HSE06 hybrid DFT gives ordered ZrPTe0.5Se0.5 [Imm2] a calculated VBM–CBM gap of 0.00 eV. r2SCAN meta-GGA predicts that Ag5SbS4 [Cmc21] has an atomic volume of 21.2 Å³ per atom. When it is measured, the volume is 20.87 Å³/atom (diffraction). HSE06 hybrid DFT gives NaTlTcCl6 [P-31c] a calculated VBM–CBM gap of 2.53 eV. r2SCAN meta-GGA gives a neutral gold monovacancy (V(Au)) in Th3Au3Pb4 [I-43d] (under gold-rich conditions) a formation energy E_f of 1.47 eV. HSE06 hybrid DFT gives AgBi4F13 [I-4] a calculated VBM–CBM gap of 5.66 eV. r2SCAN+rVV10 predicts that C5H12N2S [C2/c] has an energy above the convex hull of 147 meV atom⁻¹, an E_coh per atom of 4.09 eV atom⁻¹ and a theoretical density of 1.29 g cm⁻³. DD-r2SCANH with spin-orbit coupling gives Ba3Lu2In2O9 [R32] a DD-r2SCANH minimum direct gap minus fundamental gap of 0.04 eV. r2SCAN+rVV10 gives HgH2S [C2/m] a sulfur electric field gradient (V_zz) of -22.0 ×10²¹ V/m², a η_Q(S) of 0.63, a size of the S NMR quadrupolar coupling C_Q of 37.0 MHz and a highest S NQR frequency of 19.7 MHz. r2SCAN+rVV10 predicts that Im-3m Mo(100) on Fm-3m CaO(100) (remark: this method failed a lab check: work of separation) has a separation work of 1.28 J/m^2. r2SCAN+rVV10 predicts that Ag2CdSiTe3Se [Cm] has a theoretical density of 5.77 g cm⁻³, a formation energy ΔE_cp relative to the most competing phases of 41 meV atom⁻¹ and an E_coh per atom of 3.07 eV atom⁻¹. HSE06 hybrid DFT gives HfSTe [F-43m] a ν_VRH of 0.252, a longitudinal wave velocity of the polycrystalline aggregate of 3.247 km s⁻¹, a transverse wave speed c_T in a polycrystalline solid of 1.871 km s⁻¹ and a Debye temperature (elastic) of 203.0 K. r2SCAN+rVV10 gives a (10-1)-oriented calcium dioxide surface [C2/c] a surface energy σ of 0.70 J/m^2. r2SCAN meta-GGA gives CaMoB4 [P6/mmm] a size of the Mo NMR quadrupolar coupling C_Q of 0.921 MHz, a highest Mo NQR frequency of 0.276 MHz, a boron electric field gradient (V_zz) of 0.37 ×10²¹ V/m², a η_Q(B) of 0.00, a size of the B NMR quadrupolar coupling C_Q of 0.367 MHz and a highest B NQR frequency of 0.183 MHz. r2SCAN meta-GGA predicts that the (110) surface of Ni2Co3O8 [C2/m] (ending in O over O and Ni) has an outward shift δz of outer O atoms with respect to mid-slab of 0.04 Å. r2SCAN+rVV10 predicts that K3PrTb2Te6 [C2/m] has an electron mass parallel to the b-axis of 0.41 m0, an electron effective mass along [100] of 0.42 m0 and an electron effective mass perpendicular to the ab plane of 0.72 m0. r2SCAN meta-GGA gives Ca5Ta4O15 [P-3c1] a mean net atomic charge of Ca from Bader analysis of 1.62 e, a mean net atomic charge of Ta from Bader analysis of 2.99 e and a mean net atomic charge of O from Bader analysis of -1.34 e. r2SCAN meta-GGA predicts that AgAl [Pmmn] has a d_NN(Ag–Al) of 2.69 Å. r2SCAN meta-GGA predicts that GdY16ScGa6O36 [Cm] (remark: the magnetic order is undecided) has a net magnetization of 0.12 μB per atom. r2SCAN's bands fitted to HSE06's (without spin-orbit coupling) gives ordered AgGaTe0.5Se1.5 [C2] (temperature: 600, bands: hse06, carriers: holes, doping: 19) a HSE06 band gap of the band structure used of 1.33 eV. HSE06 hybrid DFT gives P on Ge's site next to Sb on Ge's site in diamond-cubic Ge [Fd-3m] a metastable trap level E_t − E_v (2+/+) of 0.50 eV, a metastable trap depth E_c − E_t (2+/+) of 0.25 eV, a metastable trap level E_t − E_v (+/0) of 0.31 eV and a metastable donor ionization energy (+/0) of 0.43 eV. r2SCAN+SOC predicts that bismuth selenide iodide [Pnma] (remark: The undoped crystal's own electrons and holes change the coefficient by 10 μV/K or more up to 10¹⁸ per cm³ at 900 K, and the second set's often at heavier doping and lower temperature too. Those values hang on the gap, and on giving electrons and holes the same relaxation time. r2SCAN usually makes a gap too narrow. HSE06 gives these bands a gap of 1.39 eV) has an intrinsic Seebeck coefficient at 600 K of -313 uV/K and an intrinsic Seebeck coefficient at 900 K of -254 uV/K. r2SCAN meta-GGA predicts that SrPt2O4 [P-1] has an electron occupation of the 5d subshell per platinum atom of 8.0, a Pt 5d-band center vs. E_F (occupied states) of -3.39 eV, an electron occupation of the 2p subshell per oxygen atom of 5.0 and an O 2p-band center vs. E_F (occupied states) of -4.06 eV. SG4 predicts that pyrite-type PbO2 [Pa-3] (+4.5% shear strain between [110] and [001]) has a strain energy per atom of 5.486 meV atom⁻¹ and a shear stress of 2.995 GPa. r2SCAN meta-GGA predicts that dibarium pyrophosphate [Pnma] has an incompressibility of 59 GPa.